Crystal  Space group  System  Method  Remark  Result  measured
Sm2Pd2Pb  P4/mbm, No. 127  -  r2SCAN meta-GGA  -  volume 23.3 A^3/atom  volume 22.91 Å³/atom (diffraction)
Sn3Te2S  Immm  -  r2SCAN+rVV10  -  shear modulus 29.6 GPa; elastic modulus (E) 74.0 GPa; Poisson coefficient 0.25; ρ 6.11 g/cm^3; bulk modulus B 49.8 GPa; A^U 2.6  -
Ca5AuIn4  P4/mmm  -  r2SCAN meta-GGA  -  DOS at E_F 0.46 per eV per atom  -
farringtonite magnesium phosphate  -  -  r2SCAN meta-GGA  -  maximum polar-mode LO frequency ω_LO 1192 1/cm  -
largely disordered Tl gate electrode on HfO2, interfacial oxygen 7 nm⁻²  -  -  r2SCAN meta-GGA  a learned potential made the glass; this method failed its lab check  effective metal work function 5.377 eV  -
La2YIn  P4/mmm, No. 123  -  r2SCAN meta-GGA  -  real part ε_1 of the complex permittivity for 633 nm light -9.2; absorptive part ε_2 of the complex permittivity for 633 nm light 19  -
Cu2HgSnTeSe3  Cm, No. 8  -  r2SCAN with spin–orbit coupling  The undoped crystal's own electrons and holes change the coefficient by 10 μV/K or more up to 10²⁰ per cm³ at 300 K, up to 10²⁰ at 600 K and up to 10²⁰ at 900 K, and the second set's often at heavier doping and lower temperature too. Those values, of which some even have their sign reversed, hang on the overlap, and on giving electrons and holes the same relaxation time. r2SCAN can close a real gap  intrinsic Seebeck coefficient along the direction of highest electrical conductivity at 300 K -9 μV K⁻¹; intrinsic Seebeck coefficient along the direction of highest electrical conductivity at 600 K -26 μV K⁻¹; intrinsic Seebeck coefficient along the direction of highest electrical conductivity at 900 K -31 μV K⁻¹; Seebeck coeff. (intrinsic, 2nd most conductive direction, 300 K) -49 μV K⁻¹; Seebeck coeff. (intrinsic, 2nd most conductive direction, 600 K) -62 μV K⁻¹; Seebeck coeff. (intrinsic, 2nd most conductive direction, 900 K) -65 μV K⁻¹  -
Ni3RhSe8  P-3m1, No. 164  -  r2SCAN+rVV10  -  exfoliation energy per unit area 35.4 meV Å⁻²; energy cost per atom of exfoliating a layer 131 meV per atom; monolayer density of states at the Fermi level 0.27 per eV per atom; monolayer WF 5.52 eV; monolayer thickness excluding van der Waals radii 2.65 Å  -
CoPd2PtTe6  R-3  -  PBEsol+DMFT  -  long-time d-shell moment in the paramagnet (maximum over sites) 0.203 μ_B; largest unscreened (instantaneous) d-shell local moment 1.370 μ_B; mass enhancement m*/m 1.120  -
Ba2La2Si4O13  P-1, No. 2  -  r2SCAN meta-GGA  -  mean Bader effective charge Q_B of Ba 1.66 e; mean Bader effective charge Q_B of La 2.26 e; mean Bader effective charge Q_B of Si 3.30 e; mean Bader effective charge Q_B of O -1.62 e  -
K2Ga2Sn  I4/mmm, No. 139  -  r2SCAN meta-GGA  -  ΔE_f -0.20 eV/atom  -
ZrTiFe2  P4/mmm  -  PET-OMat-S (machine-learned potential)  -  ΔE_f -0.28 eV/atom  -
Mn2GeO5  C2/c, No. 15  -  r2SCAN+U  -  ρ 4.60 g/cm^3; energy above the convex hull of competing phases 61 meV per atom  -
boron replacing silicon at the interface between TiSi(111) and Si(001)  -  1.12×10¹⁴ per cm²  HSE06 hybrid DFT  an idealized interface; the same calculation in r2SCAN failed its lab check  n-SBH shift relative to the undoped interface 0.04 eV  -
La2Zn2In  P4/mbm, No. 127  -  r2SCAN meta-GGA  metallic, and in good metals electrons carry most of the heat  Pugh's ratio B/G 2.07; longitudinal elastic wave velocity (v_l) 3.57 km s⁻¹; shear sound velocity 1.94 km s⁻¹; v_m 2.16 km s⁻¹; Debye temperature 218 K; glass limit of κ_lat 0.48 W/m-K  -
GdSH  P63/mmc, No. 194  -  HSE06 hybrid DFT  -  theoretical electronic band gap 2.46 eV  -
Hg4S3Te  Pmn21, No. 31  -  PET-MAD-S 1.6 (machine-learned potential)  -  arithmetic mean of the Voigt and Reuss shear moduli 13.30 GPa; VRH Young's modulus 36.64 GPa; highest zone-center phonon frequency of the computed cell 267.4 1/cm; polycrystalline Poisson's ratio ν (Hill average) 0.378; speed of sound (longitudinal, polycrystalline) 2.993 km s⁻¹; speed of sound (shear waves, polycrystal) 1.328 km s⁻¹  -
MgZn4Te5  P3m1  -  r2SCAN with spin–orbit coupling  -  Seebeck coefficient S_a of the undoped material at 900 K -601 μV K⁻¹  -
Ho2RhGe2  C2/m  -  r2SCAN meta-GGA  -  principal component of the electric field gradient at the rhodium site 8.69 ×10²¹ V/m²; EFG asymmetry parameter η at the Rh site 0.34  -
Rb2MgU2S6  C2/m, No. 12  -  r2SCAN+rVV10  -  magnetic moment per atom 0.36 μB/atom  -
ZnAlPSe  R3m, No. 160  vacancy on the P sublattice  HSE06 hybrid DFT  further charges may be stable  (3+/+) thermodynamic transition level above the valence band edge 0.71 eV; (3+/+) thermodynamic transition level below the conduction band edge 2.21 eV; (+/0) thermodynamic transition level above the valence band edge 1.55 eV; (+/0) thermodynamic transition level below the conduction band edge 1.36 eV; (0/-) thermodynamic transition level above the valence band edge 1.62 eV; (0/-) thermodynamic transition level below the conduction band edge 1.29 eV  -
BaLaAuS3  Pnma, No. 62  -  r2SCAN+rVV10  -  hull distance 27 meV per atom; crystal binding energy relative to isolated atoms 5.14 eV/atom; ρ 6.16 g/cm^3; formation energy per atom including spin-orbit coupling -1.890 eV/atom  -
Y2Ni5Cu5(010) slab  Pmmm, No. 47  no spin  RPBE  -  E_surf 1.42 J/m^2  -
Na2ZrTeO6  R3, No. 146  -  r2SCAN meta-GGA  -  shear modulus 39 GPa; elastic modulus (E) 99 GPa  -
Li3IrH6  Pnma, No. 62  conduction-band electrons  r2SCAN with spin–orbit coupling  -  thermopower at 900 K for a doping level of 1e+18 cm⁻³ -620 μV K⁻¹; thermopower at 900 K for a doping level of 1e+19 cm⁻³ -423 μV K⁻¹; thermopower at 900 K for a doping level of 1e+20 cm⁻³ -231 μV K⁻¹; thermopower at 900 K for a doping level of 1e+21 cm⁻³ -79 μV K⁻¹  -
Ti(0001)/calcium hexaboride-structured YB6(111)  -  -  r2SCAN+rVV10  this method failed its lab check  work of interfacial separation per unit area 4.03 J/m^2; min(W_sep, 2γ_metal) 4.03 J/m^2  -
magnesium orthosilicate  P-3m1, No. 164  -  r2SCAN meta-GGA  -  n-type DOS effective mass 0.42 m_e; effective DOS N_c (T = 300 K) 6.9e+18 cm^-3; E_CB2 − E_CB1 3.38 eV; effective mass of holes 4.4 m_e; hole DOS effective mass 4.1 m_e; effective density of states in the valence band at 300 K 2.1e+20 cm^-3  -
Sr3Sc(BO3)3  R-3, No. 148  -  r2SCAN meta-GGA  -  Pugh's ratio B/G 1.82; longitudinal elastic wave velocity (v_l) 6.08 km s⁻¹; shear sound velocity 3.42 km s⁻¹; v_m 3.81 km s⁻¹; Debye temperature 493 K; glass limit of κ_lat 1.4 W/m-K  -
famatinite (Cu3SbS4)  -  -  HISS  doubtful  theoretical electronic band gap 0.85 eV  band gap 0.74 eV (famatinite, 298 K)
Zr3Pd2Zn  P4/mmm, No. 123  -  r2SCAN meta-GGA  -  product of resistivity and electron mean free path along the least favourable axis 14.0 ×10⁻¹⁶ Ω m²  -
MnRh  Cmmm, No. 65  -  r2SCAN meta-GGA  -  plasma energy ħω_p 3.99 eV; root-mean-square Fermi velocity 3.43 ×10⁵ m/s; λ × ρ_0 12.6 ×10⁻¹⁶ Ω m²; ω_p,min 2.98 eV; maximum plasma frequency 4.49 eV; resistivity × MFP along the best axis 9.78 ×10⁻¹⁶ Ω m²  -
TiNb2C2  Immm, No. 71  -  HSE06 hybrid DFT  -  ΔE_f -0.77 eV/atom  -